DFT results

Calculations on W₂Pd (space group C2/m) with r²SCAN yield a shear modulus of 99 GPa and a Young's modulus of 264 GPa.
With vdW-DF2, we obtain for HfSn₃SSe₇ (space group P3m1) a volume of 29 Å³ per atom.
With vdW-DF-cx, we obtain for NaNCO (space group R3m) a volume of 14 Å³ per atom. In experiments on it, the volume is 13.93 Å³/atom (diffraction).
Calculations on Si₅Ge₆C (space group P3m1) with SOGGA11-X (remark: doubtful) yield a calculated band gap of 0.9 eV.